Simulation summary

With PBEsol, we obtain for D022 TlPd3 a volume of 16.1 A^3/atom. Experiment gives it a volume of 16.11 Å³/atom (diffraction).
With vdW-DF3-opt2, we obtain for tetragonal Ca4ScSbSe4 [I4/m] a ΔH_f of -1.81 eV atom⁻¹.